{"compound": "rhombohedral RbYO₂", "space_group": "R3̄m", "method": "the RPA on the volume (on PBEsol's orbitals)", "equilibrium volume V_0 within the random phase approximation (RPA) [A^3/atom]": 16.90}
{"compound": "Cs2PdI2Cl4", "space_group": "I4/mmm", "method": "the RPA on the volume (on PBEsol's orbitals)", "equilibrium volume V_0 within the random phase approximation (RPA) [A^3/atom]": 32.42, "experiment": "volume = 33.15 Å³/atom (diffraction)"}
{"compound": "CsLiZnO2", "space_group": "I-4m2", "method": "the RPA on the volume (on PBEsol's orbitals)", "equilibrium volume V_0 within the random phase approximation (RPA) [A^3/atom]": 15.24}